DFT results

Task: estimate the PBE0 result for HfPtSi [F-43m].
Answer: computed bandgap 2.47 eV

Task: estimate the PBEsol result for zinc-blende BeSe [F-43m].
Answer: maximum zone-centre vibrational frequency of the computational cell 611.0 cm-1

Q: What does PET-MAD-S 1.6 (machine-learned potential) give for InScYN$_{3}$ [#156]?
A: The bulk modulus K is 173 GPa.

Q: What does r2SCAN+U give for Cr$_{5}$O$_{12}$ [#155]?
A: The largest atom-resolved magnetic moment is 2.27 μ_B, the magnetisation μ$_{0M}$ is 0.00 T and the E(lowest non-FM order) − E(FM) is -27 meV per magnetic atom.

Q: What does r²SCAN give for Nb5Ga13 [Cmmm]?
A: The cell volume per atom is 15.9 A^3/atom.
In experiments on it, the volume is 15.99 Å³/atom (diffraction).

Q: What does r²SCAN give for hexagonal close-packed Re (biaxially strained by +1.2% in the (0001) plane)?
A: The cell volume per atom is 14.9 A^3/atom.
As measured, unstrained Re (P63/mmc) has a volume of 14.71 Å³/atom (diffraction).

Task: estimate the PBEsol+DMFT at 600 K, paramagnetic result for MoMn$_{2}$O$_{4}$ [#227] (double counting: following, kelvin: 600).
Answer: computed energy gap of the paramagnetic state from dynamical mean-field theory 1.3 eV, largest long-lived local moment along one axis in paramagnetic DMFT 4.8 μ_B and largest unscreened (instantaneous) local moment along one axis within DMFT 4.83 μ_B

Task: estimate the r2SCAN+rVV10 result for ordered Rb$_{0.5}$Na$_{0.5}$H [#129].
Answer: magnetic moment per atom 0.00 μ_B/atom

Q: What does PBEsol give for LuCdGe [P63mc]?
A: The frequency of the lowest Γ-point optical mode (negative values denote imaginary frequencies) is 29.41 cm-1.

Q: What does PET-OMAD-S+D3(BJ) (machine-learned potential) give for GaAs?
A: The cell volume per atom is 22.0 A^3/atom.
In experiments on it, the volume is 22.59 Å³/atom (diffraction).

Q: What does r²SCAN give for BiPtTb [#186]?
A: The cell volume per atom is 24.1 A^3/atom.

Q: What does PBEsol give for TiCo2Al [P4/mmm] (-4.5% uniaxial strain along [001])?
A: The cell volume per atom is 11.7 A^3/atom.

Task: estimate the r2SCAN+rVV10 result for GdSeCl [Pmmn].
Answer: exfoliation energy 14.0 meV/Å^2

Q: What does PBE give for Ti$_{3}$PO$_{2}$ [#63]?
A: The mass per unit volume is 4.82 g/cm³, the energy relative to the most stable decomposition products is 135 meV per atom, the cohesive energy per atom is 6.25 eV per atom and the DOS at E$_{F}$ is 0.65 per eV per atom.

Q: What does r2SCAN+rVV10 give for Sn$_{3}$Sr$_{2}$Na [#63]?
A: The enthalpy of formation is -0.64 eV per atom.

Q: What does PBEsol give for a zb-BAs layer (thickness d = 20 µm, doping N = 2 × 10¹⁵ cm⁻³)?
A: The mixing energy relative to the binary end members is 0.0 meV per atom.